First-principles data

rock-salt LaTe by r²SCAN+rVV10 => shear modulus 24.0 GPa, Young's modulus 63.7 GPa, Poisson ratio 0.33, density 6.56 g/cm³, hydrostatic bulk modulus 61.0 GPa, universal anisotropy index 6.9 [lab value: density 6.68 g/cm³ (cubic, theoretical density), bulk modulus 60.6 GPa]
La3ZnAlS7 (P63, hexagonal) by r²SCAN+rVV10 => shear modulus 32 GPa, Young's modulus 81 GPa
ScAg5 (P-62m, hexagonal) by DFT-r2SCAN => shear modulus 30 GPa, Young's modulus 82 GPa
BaAg2Bi2O6 (C2/m, monoclinic) by DFT-r2SCAN => shear modulus 12.9 GPa, Young's modulus 36.5 GPa, Poisson ratio 0.41, density 6.48 g/cm³, hydrostatic bulk modulus 68.2 GPa, universal anisotropy index 20
VPd3 (Pm-3m, cubic) by DFT-r2SCAN => shear modulus 87 GPa, Young's modulus 227 GPa [lab value: VPd3 (I4/mmm): shear modulus 75.5 GPa (ultrasonic sound velocities at 10 MHz)]
Y2HfIr4Ga3 (P-4m2, tetragonal) by DFT-r2SCAN => shear modulus 28.9 GPa, Young's modulus 81.5 GPa, Poisson ratio 0.41, density 11.8 g/cm³, hydrostatic bulk modulus 144 GPa
Ra3Sn (Pnma, orthorhombic) by DFT-r2SCAN => shear modulus 8 GPa, Young's modulus 18 GPa
Sc3Ru2Rh (P4/mmm, tetragonal) by DFT-r2SCAN => shear modulus 61.6 GPa, Young's modulus 163 GPa, Poisson ratio 0.32, density 7.45 g/cm³, hydrostatic bulk modulus 151 GPa, universal anisotropy index 0.46
Ti4VB6 (Cmmm, orthorhombic) by DFT-r2SCAN => shear modulus 210 GPa, Young's modulus 484 GPa, Poisson ratio 0.15, density 4.75 g/cm³, hydrostatic bulk modulus 231 GPa, universal anisotropy index 0.14
TiZn2Sn (P4/mmm, tetragonal) by DFT-r2SCAN => shear modulus 64.4 GPa, Young's modulus 161 GPa, Poisson ratio 0.25, density 7.46 g/cm³, hydrostatic bulk modulus 106 GPa, universal anisotropy index 0.01
Hf4Al2CN (P-3m1, trigonal) by DFT-r2SCAN => shear modulus 113 GPa, Young's modulus 273 GPa, Poisson ratio 0.21, density 10.3 g/cm³, hydrostatic bulk modulus 154 GPa, universal anisotropy index 0.11
CuMnO2 (C2/m) by DFT-r2SCAN => shear modulus 45 GPa, Young's modulus 121 GPa
MnFeN2 (I-42d, tetragonal) by DFT-r2SCAN => shear modulus 56.4 GPa, Young's modulus 152 GPa, Poisson ratio 0.35, density 5.35 g/cm³, hydrostatic bulk modulus 165 GPa, universal anisotropy index 0.50
CaScAl2 (P4/mmm, tetragonal) by DFT-r2SCAN => shear modulus 32.8 GPa, Young's modulus 82.1 GPa, Poisson ratio 0.25, density 2.61 g/cm³, hydrostatic bulk modulus 54.5 GPa, universal anisotropy index 6.4
Ba2Au17 (R-3m, rhombohedral) by DFT-r2SCAN => shear modulus 20.5 GPa, Young's modulus 58 GPa
YCr2Si2C (P4/mmm, tetragonal) by DFT-r2SCAN => shear modulus 106 GPa, Young's modulus 259 GPa, Poisson ratio 0.22, density 5.20 g/cm³, hydrostatic bulk modulus 151 GPa, universal anisotropy index 0.12